DFT results

Calculations on Nb8Pd in Fmmm (wavelength: 633, thickness: 10) with r2SCAN+rVV10 yield a chroma C* of 3, a share of sunlight that a flat surface absorbs of 30 %, a transmittance of daylight through a film 10 nm thick of 20 %, a width of the hyperbolic range of photon energy of 0.00 eV and a contrast of the reflectance between polarisations at 633 nm of 5 points. Calculations on WVC2 in P-3m1 with r2SCAN meta-GGA yield a lowest optical phonon at the zone centre (negative if imaginary) of 188.4 cm⁻¹, a resistivity from phonons at 300 K (in the basal plane) of 31.92 μΩ cm, a resistivity from phonons at 300 K (along c) of 29.62 μΩ cm, an electron-phonon coupling constant λ of 0.726 and an electrons' mean free path at 300 K of 2.753 nm. Calculations on YInN2 in P-4m2 with PET-OMat-S+D3(BJ) (machine-learned potential) yield an elastic constant C44 of 39.19 GPa, a Poisson's ratio (Hill average) of 0.376, a longitudinal speed of sound in a polycrystal of 5.248 km/s, a transverse speed of sound in a polycrystal of 2.341 km/s and an elastic Debye temperature of 306.4 K. Calculations on Sc4Pd3Si5 in Pm with r2SCAN meta-GGA yield a net magnetic moment of 0.00 μB/atom. Calculations on ThSiP4 in P21 with r2SCAN meta-GGA yield a volume of 20.1 Å³/atom. Calculations on Hf2Ni2SnGe in P-4m2 with DFT (PBEsol) yield a volume of 17.2 Å³/atom. With DFT (PBE), we obtain for KAsS2 in R-3m a bulk modulus of 45 GPa. Calculations on Li3SeF in Pm-3m with r2SCAN+rVV10 yield a calculated band gap of 4.77 eV. Calculations on P4O7S in Cm (gap: G0W0) with the Bethe-Salpeter equation (on r2SCAN's bands) yield a binding energy of the lowest singlet exciton by the Bethe-Salpeter equation of 1.767 eV, a height of the first bright exciton above the lowest singlet of 0.000 meV, a separation of the lowest singlet from the first that isn't dark of 0.000 meV, a total oscillator strength of the first bright exciton of 0.12 per nm³, a best-polarised oscillator strength of the first bright exciton of 0.4 per nm³ and a height of the lowest singlet exciton above the lowest triplet of 1064.8 meV. With r2SCAN meta-GGA, we obtain for MgAu2RhO4 in P2/m (remark: the magnetic order is undecided) a net magnetic moment of 0.05 μB/atom. Calculations on NiAl2 in P-3m1 with r2SCAN meta-GGA yield a density of states within about 0.2 eV of the Fermi level of 0.375 states/eV per atom and a mean Fermi velocity of 6.242 10⁵ m/s. With r2SCAN+rVV10, we obtain for KAuPo in P63/mmc a formation energy of -0.59 eV/atom. Calculations on Pt3B in Cm with r2SCAN meta-GGA yield a density of 18.21 g/cm³, an energy above competing phases of 13 meV/atom, a cohesive energy of 6.03 eV/atom and a states at Fermi level of 0.35 per eV per atom. Calculations on WFe2Be in Fm-3m with DFT (PBEsol) yield a density of 11.54 g/cm³ and a states at Fermi level of 0.05 per eV per atom. Calculations on Ni4O5 in P-3m1 with r2SCAN meta-GGA yield a formation energy of -0.99 eV/atom. With HSE06 hybrid DFT, we obtain for kyawthuite (BiSbO4) a calculated least direct gap of 4.39 eV, a density of 8.26 g/cm³ and an energy above competing phases of -68 meV/atom. Calculations on CoIr4Al5 in P4/mmm with r2SCAN meta-GGA yield a largest atomic moment of 0.84 μB, a magnetisation of 0.00 T, a size of the spin polarisation at Fermi level of 0.0 % and a lead of parallel spins over the best other order of -2 meV per magnetic atom. With PET-OMat-S (machine-learned potential), we obtain for In2MnFeO6 in R3 (remark: not the ground state) a lowest optical phonon at the zone centre (negative if imaginary) of -449.4 cm⁻¹. With r2SCAN meta-GGA, we obtain for B2 VRu in Pm-3m (+5.4% shear strain between [001] and [110]) a mean distance to the nearest neighbour of 2.520 Å, a shortest distance from Ru to its first shell of neighbours of 2.520 Å and a longest distance from Ru to its first shell of neighbours of 2.652 Å. With r2SCAN+rVV10, we obtain for the (100) surface of GaAlTe5 in I-4 (against: TiO2) a surface semilocal ionisation energy of 5.88 eV and a surface semilocal electron affinity of 4.42 eV. With DFT (PBE), we obtain for NaCl-type HfC ([001], [110] shear strain component = +3%) a calculated band gap of 0.00 eV. Calculations on CsCuC4O4 in Cm with r2SCAN meta-GGA yield a density of 2.93 g/cm³ and a cohesive energy of 5.40 eV/atom. Experimentally, unstrained LiNbO3 (R-3c) has a = 5.138, c = 13.499 Å (diffraction). Experimentally, unstrained LiNbO3 (trigonal, R3c) has a density of 4.64 g/cm³ (X-ray density). Calculations on paraelectric LiNbO3 in R-3c (-3% biaxial strain parallel to (0001)) with DFT (PBEsol) yield a lattice constant a of 5.028 Å, a lattice constant c of 13.97 Å, a density of 4.815 g/cm³, a mean distance to the nearest neighbour of 1.895 Å, a shortest distance from Li to its first shell of neighbours of 1.876 Å and a longest distance from Li to its first shell of neighbours of 1.876 Å. With r2SCAN meta-GGA, we obtain for Hf2Zr3O10 in C2/m a calculated least direct gap of 4.13 eV. With DFT (PBEsol), we obtain for TiNb2N3 in P-6m2 a density of 7.420 g/cm³, a mean distance to the nearest neighbour of 2.179 Å, a lattice constant a of 2.917 Å, a lattice constant c of 8.374 Å and a mean distance from the Ti site to its 6 nearest neighbours of 2.164 Å. With r2SCAN meta-GGA, we obtain for half-Heusler FeTiTe (temperature: 300) a lattice thermal conductivity along c at 300 K by the Boltzmann equation in r2SCAN of 25.22 W/(m K). Calculations on ScUO4 in C2/c with r2SCAN meta-GGA yield a volume of 12.2 Å³/atom. Calculations on Ta3NbRu4Sb4 in P-43m with DFT (PBEsol) (remark: doubtful) yield a static dielectric constant of 32.7. Calculations on RbAu2 in P6/mmm with r2SCAN+rVV10 yield a least plasma energy over polarisations of 1.56 eV, a share of sunlight that a flat surface absorbs of 59 %, a plasmonic quality −ε1/ε2 at 1064 nm of 4.91, a reflectance at 1064 nm of 64 %, a transmittance of daylight through a film 10 nm thick of 55 % and a contrast of the reflectance between polarisations at 1064 nm of 82 points. Measurements on MoS2 (P63/mmc) find a volume of 17.73 Å³/atom (diffraction). With r2SCAN+rVV10, we obtain for 2H-MoS2 in P63/mmc a volume of 18.1 Å³/atom. With r2SCAN meta-GGA, we obtain for cubic perovskite CsCdBr3 in Pm-3m a mean electron effective mass of 0.19 m_e. When WSeS (alloy, P63/mmc) is measured, the optical gap is 1.77 eV (1 layer, micro-photoluminescence peak). Calculations on 2H-WSeS in P63mc with HSE06 hybrid DFT yield a calculated least direct gap of 2.09 eV.